DFT results

## cubic K₂CsSb
PBEsol results
volume: 39 Å³/atom

## LiNiBC (P4/nmm)
MACE-MPA-0 (machine-learned potential) results
volume: 10 Å³/atom

## HgPt2I6 (C2/m)
r²SCAN+rVV10 results
volume: 36 Å³/atom

## trigonal SnGaBaH (P3m1)
PET-OMAD-S (machine-learned potential) results
volume: 23 Å³/atom

## cubic MgO (Fm3̄m), -1.2% biaxial strain in the (111) plane
WC results
volume: 9 Å³/atom
observed: unstrained MgO (Fm-3m): volume 9.34 Å³/atom (296 K, diffraction)

## Ta4NiBeH2 (I422)
r²SCAN results
volume: 12 Å³/atom

## NaIrPbH6 (P3m1)
r²SCAN results
volume: 12 Å³/atom

## triclinic ZrCaF₆ (P1̄)
r²SCAN results
volume: 12 Å³/atom

## monoclinic SnCdK₂S₄ (C2)
PBEsol results
volume: 28 Å³/atom

## rhombohedral ReBiCs₂O₆ (R3m)
r²SCAN results
volume: 22 Å³/atom

## RaPbO3 (Pm-3m)
r²SCAN results
volume: 16 Å³/atom

## trigonal Sr₂NBr (P3̄m1)
r²SCAN+rVV10 results
volume: 24 Å³/atom
observed: Sr2NBr (R-3m): volume 24.37 Å³/atom (diffraction)

## tetragonal YB₂C₂ (P4/mbm)
LDA results
volume: 10 Å³/atom

## rhombohedral BiAgTe₂ (R3̄m)
rev-vdW-DF2 results
volume: 29 Å³/atom
observed: BiAgTe2 (P-3m1): volume 29.89 Å³/atom (diffraction)

## hexagonal BiSF (P6₃/mmc)
r²SCAN results
volume: 22 Å³/atom

## Ni(OH)2 (P-3m1)
r²SCAN+U+rVV10 results
volume: 8 Å³/atom
observed: volume 7.80 Å³/atom (293 K, diffraction)

## wurtzite InN, at 1.5 GPa
PBE results
volume: 16 Å³/atom
observed: InN (P63mc) at ambient pressure: volume 15.39 Å³/atom (diffraction)

## TiRuNiAl (P4mm)
PBE results
volume: 14 Å³/atom

## L12 Au₃Pt
PET-OMAD-S (machine-learned potential) results
volume: 16 Å³/atom

## orthorhombic AlScB₄ (Pbam)
r²SCAN results
volume: 9 Å³/atom

## K2NaTlP2 (Ibam)
r²SCAN+rVV10 results
volume: 28 Å³/atom

## rhombohedral ZnBaOTe (R3m)
r²SCAN results
volume: 26 Å³/atom

## Ru2CuNi (P3m1)
LDA results
volume: 12 Å³/atom

## orthorhombic Cu₂MoTi (Pmmm)
revPBE results
volume: 14 Å³/atom

## tetragonal BiLa₂O₄Cl (P4mm)
r²SCAN results
volume: 19 Å³/atom

## MnNi2Be2 (P4mm)
r²SCAN results
volume: 10 Å³/atom

## C (Fd-3m), +1.6% uniaxial strain along [001]
PBEsol results
volume: 6 Å³/atom
observed: unstrained C (Fd-3m): volume 5.67 Å³/atom (283 K, diffraction)

## Li2CuN (Cmcm)
r²SCAN+rVV10 results
volume: 10 Å³/atom

## HfZrNb2N4 (Cmmm)
PBEsol results
volume: 11 Å³/atom

## C15 Zn₂Zr (Fd3̄m), -1% uniaxial strain along [001]
PBEsol results
volume: 16 Å³/atom
observed: unstrained Zn2Zr (Fd-3m): volume 16.86 Å³/atom (diffraction)

## InAlN2 (R3m)
PET-OMAD-S (machine-learned potential) results
volume: 13 Å³/atom

## orthorhombic PbCaI₄ (Pmma)
optB86b-vdW results
volume: 42 Å³/atom